Simulation summary

crystal  symmetry  case  lab value  functional  remark  result
Mg2Pd3Au  Cmmm  -  -  r2SCAN  metallic, and in good metals electrons carry most of the heat  bulk-to-shear modulus ratio 2.66; longitudinal sound velocity 4.41 km/s; transverse speed of sound 2.21 km/s; average sound velocity 2.47 km/s; Θ_D 294 K; glass limit of κ_lat 0.78 W/(m K)
CeIn2  Imma  -  -  r2SCAN  -  reflectivity at 450 nm 52 %; reflectivity at 550 nm 53 %; reflectivity at 633 nm 53 %; reflectivity at 650 nm 53 %
RbLiWO4  I-4, no. 82  -  -  r2SCAN+D3(BJ)-ATM  -  ε(0) 4.9
CaPdF5  C2/c, no. 15  -  -  r2SCAN and HSE06  -  high-frequency dielectric constant 2.68; lattice contribution to the static dielectric constant 3.16; refr. index 1.64; optical birefringence 0.207; reflectance in the transparent region below the gap 0.058; electronic dipole polarizability 9.24 Å³ per formula unit
CaTiPt2Al  I-4m2, no. 119  -  -  r2SCAN  -  compression modulus 117 GPa
glassy Ge31Sb23As8Te38  -  -  -  r2SCAN+rVV10  a learned potential made the glass  density ρ 5.63 g/cm³
Ca3Cu3Ga6Sn2Si  C2, no. 5  external pressure of 9 GPa  -  HSE06  -  DOS near E_F (about ±0.4 eV) 0.169 states/eV per atom
Nb3In  P6_3/mmc, no. 194  -  Nb3In (Pm-3n): volume = 18.64 Å³/atom (diffraction)  MACE-MPA-0 (machine-learned potential)  -  volume 19.0 Å³ per atom
InAlIrO6  P-31c, no. 163  -  -  r2SCAN  -  shortest Al–O distance 1.89 Å; shortest Ir–O distance 1.92 Å; shortest In–O distance 2.18 Å
BaAu2(SO4)4  C2/m, no. 12  hole-type charge carriers  -  HSE06+SOC  The holes are so heavy that they may hop rather than move in bands, which the calculation assumes  Seebeck coefficient at 600 K and a carrier concentration of 1e+18 cm⁻³ 784 μV/K; Seebeck coefficient at 600 K and a carrier concentration of 1e+19 cm⁻³ 586 μV/K; Seebeck coefficient at 600 K and a carrier concentration of 1e+20 cm⁻³ 386 μV/K; Seebeck coefficient at 600 K and a carrier concentration of 1e+21 cm⁻³ 180 μV/K
KGeClF2  P2_1/m, no. 11  -  -  r2SCAN shifted to the HSE06 gap  -  energy at which direct absorption first reaches 1 per micrometre 4.71 eV; calculated absorption threshold measured from the band-gap energy 0.04 eV; energy at which direct absorption first reaches 10 per micrometre 4.75 eV; linear absorption coefficient (direct transitions, 589 nm) 0.00 per μm; limiting efficiency of a 0.5-micrometre-thick solar cell based on the direct absorption spectrum 0.0 %
SrAlSn2  P2_1/m, no. 11  -  -  r2SCAN  -  dip position in the reflection spectrum 690 nm; dip reflectance 47 %